HSE06 predicts that SrPdP (I41md) (-0.5% uniaxial strain along [100]) (remark: without LO-TO splitting) has a highest Γ-point phonon frequency of 301 cm^-1.
r²SCAN gives altaite (lead telluride) a net magnetic moment μ of 0.00 Bohr magnetons per atom.
r²SCAN predicts that the (11-20) facet of MgBeMn2Ga4Mo3O16 (No. 156) has a surface energy σ of 1.39 J m⁻².
GGA-PBEsol gives Ti8LiPtCu2 (C2/m) (remark: doubtful: it relaxed to a cell whose proportions differ from the given one's by over 8%) a polycrystalline longitudinal elastic wave velocity vl of 5.463 km s⁻¹, a speed of sound (shear waves, polycrystal) of 2.768 km s⁻¹ and a θD from the mean sound velocity of 373.1 K.
r²SCAN gives W-Zn metallic glass (38 at.% Zn, balance W) (remark: a learned potential made the glass; some cells are partly ordered) a Kubo-Greenwood dc resistivity at T = 300 K of 186 micro-ohm cm.
r²SCAN predicts that PuAl2 (Fd-3m) has an ε1 at 633 nm of -1.1 and an absorptive part ε2 of the complex permittivity for 633 nm light of 21.
HSE06 predicts that MgCrVO4 (Imma) has a volume of 10.5 Å³/atom.
r2SCAN and r2SCAN+rVV10 predicts that RhTe6Br3 (R-3c) has a static dielectric constant ε0 of 22.1.
r2SCAN+U+rVV10 gives FeAuCl5 (No. 2) a net magnetic moment μ of 0.00 Bohr magnetons per atom.
HSE06 predicts that Ni-site Cr (CrNi) in hexagonal perovskite barium nickelate (1/6 substitution) has a lattice parameter along the a axis of 5.663 Å, a c-axis length of 4.778 Å, an average distance from the impurity site to the 6 nearest atoms of 1.899 Å and an atomic volume change ΔΩ/Ω0 of 0.686 %.
r2SCAN+U+rVV10 gives Na2NiCl5 (No. 11) a Weiss constant θ of -156 K.
HSE12s predicts that Y2HfZrSb2 (Immm) has a computed VBM–CBM gap of 0.00 eV.
r²SCAN gives FrLaF4 (No. 62) (calculated at 300 K) a phonon thermal conductivity along the a axis of 1.5 W/mK, a lattice contribution to the b-axis thermal conductivity of 2.3 W/mK and a lattice thermal conductivity κl in the c direction of 1.0 W/mK.
r²SCAN gives mercury (No. 229) an interband contribution to ε2 at 0.5 eV of 0.00, an interband contribution to ε2 at 0.75 eV of 0.00, an interband contribution to ε2 at 1 eV of 0.00, an interband contribution to ε2 at 1.25 eV of 0.12, an interband contribution to ε2 at 1.5 eV of 9.7 and an interband contribution to ε2 at 2 eV of 28.
r²SCAN predicts that BaCuMgSe3 (No. 63) has a resistivity–mean free path product along the worst axis of 61.7 ×10⁻¹⁶ Ω m².
When MgCO3 (R-3c) is measured, the volume is 9.32 Å³/atom (diffraction). WC gives calcite-type magnesium carbonate a volume of 9.4 Å³/atom.